* orthorhombic CrCuRb₂S₄ [No. 70]: r2SCAN+rVV10 formation energy -0.99 eV per atom
* triclinic Mn₇Y₇CeCaO₂₄ [No. 1]: r2SCANh formation energy -3.07 eV per atom
* orthorhombic TiTlRbO₃ [No. 63]: DFT-r2SCAN formation energy -2.33 eV per atom
* monoclinic NpU₂Rb₃Se₆ [No. 12]: r2SCAN+rVV10 formation energy -1.68 eV per atom
* NbTaV [Imma]: DFT-r2SCAN formation energy 0.06 eV per atom
* tetragonal NbHfPbSrO₆ [No. 129]: DFT-PBEsol formation energy -2.77 eV per atom
* cubic Nb₂OF₄ [No. 229]: DFT-r2SCAN formation energy -2.77 eV per atom
* MnP-type PtGe: DFT-PBE formation energy -0.47 eV per atom; vs measured: formation enthalpy -91 kJ/mol (by direct synthesis calorimetry)
* trigonal Ga₂YbP₂ [No. 164]: MACE-MPA-0 (machine-learned potential) formation energy -0.54 eV per atom
* In2Pb [Fm-3m]: DFT-r2SCAN formation energy 0.09 eV per atom
* orthorhombic AlIn₃Cs₄Si₂P₈ [No. 16]: r2SCAN+rVV10 formation energy -0.55 eV per atom
* tetragonal Ni₄₇Ge₁₆Si [No. 139]: DFT-r2SCAN formation energy -0.24 eV per atom
* tetragonal Mo₂VTa₃ [No. 123]: DFT-r2SCAN formation energy -0.14 eV per atom
* hexagonal Ni₆Si₂P [No. 189]: DFT-r2SCAN formation energy -0.53 eV per atom
* monoclinic PuNp₂K₃Te₆ [No. 12]: r2SCAN+rVV10 formation energy -1.45 eV per atom
* monoclinic Cu₂TaTi [No. 10]: SG4 formation energy 0.19 eV per atom
* tetragonal AgLiO [No. 139]: DFT-HSE06 formation energy -1.03 eV per atom
* orthorhombic HfGaF₇ [No. 70]: r2SCAN+rVV10 formation energy -3.58 eV per atom
* rhombohedral HgCd₄S₃Te₂ [No. 160]: rev-vdW-DF2 (remark: doubtful: it includes the strain energy of another functional's geometry) formation energy -0.42 eV per atom
* orthorhombic Ni₂CuLa₂ [No. 71]: PET-OMat-S (machine-learned potential) formation energy -0.29 eV per atom
* Cs2Cu3ZrF12 [R-3m]: DFT-r2SCAN formation energy -2.76 eV per atom
* orthorhombic ZrCs₂I₃Cl₃ [No. 42]: SevenNet-l3i5+D3(BJ) (machine-learned potential) formation energy -1.84 eV per atom
* rhombohedral SnGa₂NiO₆ [No. 146]: r2SCAN+U formation energy -1.88 eV per atom
* YCuW2O8 [P2/c]: DFT-r2SCAN formation energy -2.46 eV per atom
* trigonal Bi₄As₂Se₃ [No. 164]: HSE06+D3 formation energy -0.22 eV per atom
* trigonal Ta₃WSe₄Te₄ [No. 156]: rVV10 formation energy -0.37 eV per atom
* cubic In₄GeSe₄ [No. 205]: r2SCAN+rVV10 formation energy -0.57 eV per atom
* tetragonal Ti₅Si₄ [No. 92]: DFT-r2SCAN formation energy -0.82 eV per atom; vs measured: formation enthalpy -683 kJ/mol (mass spectrometry)
* Pb2Zn2Se3Te [Cm]: DFT-r2SCAN formation energy -0.60 eV per atom
* orthorhombic FeCoSe₃ [No. 29]: r2SCAN+rVV10 formation energy -0.28 eV per atom
* monoclinic InAu₂Ag₃ [No. 15]: DFT-r2SCAN formation energy -0.04 eV per atom
* tetragonal NbTi₃C₃N [No. 123]: DFT-r2SCAN formation energy -1.16 eV per atom